Calculated properties

formula  symmetry  system  theory  result  measured
tetragonal lead titanium oxide  P4mm, No. 99  substitutional Bi on the Pb site (BiPb), 25% Bi  PBEsol  unit cell dimension a 3.906 Å; lattice parameter c 4.105 Å; mean dopant–neighbour distance over the 8 closest atoms 2.552 Å; change in average atomic volume -0.481 %  -
cubic zinc(II) oxide  F-43m, No. 216  at 9 GPa  PBEsol  unit cell dimension a 4.469 Å; crystal density 6.055 g/cm3; mean NN distance 1.935 Å; shortest O–neighbor distance in the first coordination shell 1.935 Å; longest O bond length in the first coordination shell 1.935 Å; ΔV/V -5.274 %  ZnO (zinc blende, F-43m) at ambient pressure: a = 4.463 Å; ZnO (zincite, P63mc) at ambient pressure: density 5.68 g/cm³ (specific gravity)
indium(III) phosphide  -  -  PBEsol  unit cell dimension a 5.878 Å; crystal density 4.768 g/cm3; mean NN distance 2.545 Å  a = 5.9 Å (zincblende, 298 K), density 4.79 g/cm³ (300 K)
orthorhombic Li2O2Pd  Immm, No. 71  -1.5% uniaxial strain along [010]  PBEsol  unit cell dimension a 3.001 Å; b-axis length 3.709 Å; lattice parameter c 9.148 Å; crystal density 4.968 g/cm3; mean NN distance 1.931 Å; shortest O–neighbor distance in the first coordination shell 1.904 Å  Li2O2Pd (Immm): a = 2.975, b = 3.74, c = 9.354 Å (diffraction, on the paper's own axes); unstrained Li2O2Pd (Li2CuO2 type, Immm): density 4.85 g/cm³ (single crystal, X-ray density, single-crystal X-ray diffraction)
CuAl2-type AgIn2  -  at 4 GPa  PBEsol  unit cell dimension a 6.684 Å; lattice parameter c 5.554 Å; crystal density 9.034 g/cm3; mean NN distance 2.849 Å; shortest In–neighbor distance in the first coordination shell 2.885 Å; longest In bond length in the first coordination shell 3.577 Å  AgIn2 (CuAl2 type, I4/mcm) at ambient pressure: a = 6.883, c = 5.615 Å
Ta2AsP  Imm2  +3% uniaxial strain along [010]  PBE  unit cell dimension a 3.343 Å; b-axis length 3.520 Å; lattice parameter c 11.47 Å; crystal density 11.51 g/cm3; mean NN distance 2.563 Å; shortest As–neighbor distance in the first coordination shell 2.623 Å  -
tetragonal Si5Sn  I-4m2, No. 119  +1.5% biaxial strain in the (001) plane  r2SCAN  unit cell dimension a 4.030 Å; lattice parameter c 16.75 Å; crystal density 3.164 g/cm3; mean NN distance 2.424 Å; shortest Si–neighbor distance in the first coordination shell 2.395 Å; longest Si bond length in the first coordination shell 2.561 Å  -
cesium silver antimony chloride double perovskite  -  at 6 GPa  r2SCAN  unit cell dimension a 10.21 Å; crystal density 4.417 g/cm3; mean NN distance 2.756 Å; shortest Sb–neighbor distance in the first coordination shell 2.567 Å; longest Sb bond length in the first coordination shell 2.567 Å; ΔV/V -12.93 %  Cs2AgSbCl6 (Fm-3m) at ambient pressure: a = 10.664 Å (213 K, diffraction)
CoAuSi2  Pmn21  -  PBE  unit cell dimension a 3.511 Å; b-axis length 5.483 Å; lattice parameter c 5.945 Å; crystal density 9.056 g/cm3; mean NN distance 2.355 Å; shortest Si–neighbor distance in the first coordination shell 2.323 Å  -
monoclinic Co2Fe5MnNiPt  Pm, No. 6  -  PBEsol  unit cell dimension a 6.315 Å; b-axis length 2.780 Å; lattice parameter c 6.568 Å; crystal density 10.18 g/cm3; mean NN distance 2.429 Å; cell angle beta (conventional cell) 93.37 degrees  -
hexagonal AlCTiW  P-6m2, No. 187  -  r2SCAN  unit cell dimension a 3.007 Å; lattice parameter c 13.64 Å; crystal density 8.419 g/cm3; mean NN distance 2.278 Å  -
monoclinic C3GeSi3Sn  Pm, No. 6  substitutional B on the C site (BC) (site 1 of 6), 16.7% B  r2SCAN  unit cell dimension a 6.006 Å; b-axis length 3.324 Å; lattice parameter c 11.42 Å; mean dopant–neighbour distance over the 4 closest atoms 2.007 Å; change in average atomic volume 1.677 %  -